Computed values

lead monoselenide (Cmcm, no. 63), two-dimensional structure, 1-layer by rev-vdW-DF2 → cleaving energy 0.43 J m⁻²
V9Ir3Si4 (P-4m2) by DFT (r2SCAN) → magnetic moment 0.00 Bohr magnetons per atom
pyrite-type CdSe2 (Pa-3, no. 205), temperature: 300, grain: 50 by Boltzmann equation in r2SCAN+rVV10 → directionally averaged lattice thermal conductivity κ_L at 300 K from the r2SCAN phonon BTE 1.70 W m⁻¹ K⁻¹, lowest principal lattice thermal conductivity at 300 K from the phonon Boltzmann equation with r2SCAN force constants 1.70 W m⁻¹ K⁻¹, ratio of κ_L in the most conductive direction to that in the least conductive at 300 K (Boltzmann transport, r²SCAN) 1.00, average relative linewidth ⟨Γ/ω⟩ at 300 K from the r2SCAN phonon Boltzmann equation 4.6 %, off-diagonal share of the lattice thermal conductivity at 300 K from r2SCAN Boltzmann transport 13 %, κ_L (r2SCAN+vdW, 300 K, grain size 50 nm) 1.1 W m⁻¹ K⁻¹
Tl4BiO2F3 (P4/nmm) by r2SCAN+rVV10 → ρ_calc 8.90 g/cm^3, cohesive energy E_c 3.56 eV per atom
BaBiO2Cl (Cmcm) by revPBE → ΔE_f -1.97 eV per atom
α-PbO2-type SnO2 (Pbcn) by HSE06@PBE → theoretical E_g (direct) 2.609 eV [lab value: SnO2 (Pbcn): band gap = 3.74 eV (film, optical transmission)]
Ag4SO (P-43m) by r2SCAN0+D4 → theoretical band-gap energy 2.89 eV
F6 Li1 Rb2 Y1 (Fm-3m, no. 225) by DFT (r2SCAN) → ρ_calc 4.07 g/cm^3, energy above the convex hull of competing phases 29 meV per atom, cohesive energy E_c 4.83 eV per atom
germanium, at p = 4.5 GPa by MS2 → average volume per atom 21.6 Å^3/atom [lab value: Ge (Fd-3m) at ambient pressure: volume = 22.64 Å³/atom (298 K, diffraction)]
Ag2 La1 Lu1 S4 (P2_1, no. 4) by DFT (r2SCAN) → ρ_calc 5.66 g/cm^3, cohesive energy E_c 4.76 eV per atom
cubic SrF2 (Fm-3m) by optB88-vdW → average volume per atom 16.5 Å^3/atom [lab value: volume = 16.26 Å³/atom (diffraction)]
Ba1 Cu1 La1 Se2 Te1 (Cmcm, no. 63) by hybrid DFT (HSE06) → magnetic moment 0.00 Bohr magnetons per atom
(100) Au3 K1 Sn3 surface (Pmmn, no. 59) by DFT (r2SCAN) → surface energy γ 0.48 J m⁻²
calcite-type ScBO3 (R-3c) by GLLB-SC (remark: doubtful) → direction-averaged hole mass m_h (harmonic mean) 2.309 m_e
In1 N6 Sc3 Y2 (P3m1, no. 156), using the Y2Sc3GaN6 cell parameters by DFT (PBEsol) → average nearest-neighbor distance 2.262 Å, average In-site bond length (6 nearest neighbors) 2.294 Å
magnesium metagermanate (R-3c, no. 167) by PET-MAD-S 1.6 (machine-learned potential) → VRH shear modulus G 66.45 GPa, Young's modulus E in the Hill approximation 165.9 GPa, C11 260.8 GPa, C12 96.88 GPa, C13 46.77 GPa, C33 146.0 GPa
F1 Lu1 O3 Se1 (P2_1/m, no. 11) by hybrid DFT (HSE06) → static k value 7.4
hexagonal dilithium peroxide (P6_3/mmc, no. 194), at p = 3 GPa by DFT (PBEsol) → unit-cell parameter a 3.088 Å, c lattice constant 7.469 Å, ρ_calc 2.469 g/cm^3, average nearest-neighbor distance 1.773 Å, shortest bond length from Li to its first coordination sphere 1.940 Å, maximum first-shell Li–neighbour separation r_max 2.097 Å [lab value: LiO (P63/mmc) at ambient pressure: a = 3.142, c = 7.65 Å (experimental geometry quoted from Föppl), density = 2.26 g/cm³]
Mo2 Ti1 V1 (F-43m, no. 216) by DFT (PBE) → ΔE_f -0.07 eV per atom
Al2 Cu1 Ti1 (P3m1, no. 156) by PET-MAD-S 1.6 (machine-learned potential) → ΔE_f -0.06 eV per atom
B1 K1 O1 S1 (Ima2, no. 46) by r2SCAN+rVV10 → elastic shear modulus 11.3 GPa, modulus of elasticity in tension 28.2 GPa
Ba3Ti2O7 (Fmm2) by DFT (r2SCAN) (remark: without LO-TO splitting) → ω_max(Γ) 616 1/cm
Na1 Sb1 Sr1 (P-62m, no. 189) by r2SCAN with spin-orbit coupling → r2SCAN+SOC band gap 1.31 eV
SrCm2HfO6 (P2_1/c, no. 14) by DFT (r2SCAN) → average volume per atom 14.8 Å^3/atom
GeSb2Te4 (R3m), sheet, 1 layer by r2SCAN+rVV10 (remark: doubtful) → surface ionization potential 5.22 eV
AlB2-type yttrium diboride (P6/mmm, no. 191), at p = 4 GPa by DFT (PBEsol) → theoretical band-gap energy 0.00 eV [lab value: YB2 (P6/mmm) at ambient pressure: band gap = 0 eV (metallic, no gap)]
Be1 S2 Zn1 (P3m1, no. 156) by PET-MAD-S 1.6 (machine-learned potential) → average volume per atom 17.0 Å^3/atom
O9 V4 (Cm, no. 8) by DFT (r2SCAN) → average volume per atom 10.5 Å^3/atom [lab value: O9 V4 (Pnma): volume = 11.76 Å³/atom (diffraction)]
C3 Cl7 N3 (Cm, no. 8) by r2SCAN+D4 → average volume per atom 20.3 Å^3/atom
BrF3 (Cmc21) by diffusion Monte Carlo on cohesion (with LDA's fixed nodes, against r2SCAN+rVV10) → DMC correction to E_coh -0.30 eV per atom
palladium diphosphide (C2/c, no. 15) by DFT (r2SCAN) → ΔE_f -0.50 eV per atom
Cd1 Si1 Te4 Zn1 (I-4, no. 82) by DFT (r2SCAN) → ρ_calc 5.37 g/cm^3, energy above the convex hull of competing phases 32 meV per atom, cohesive energy E_c 2.66 eV per atom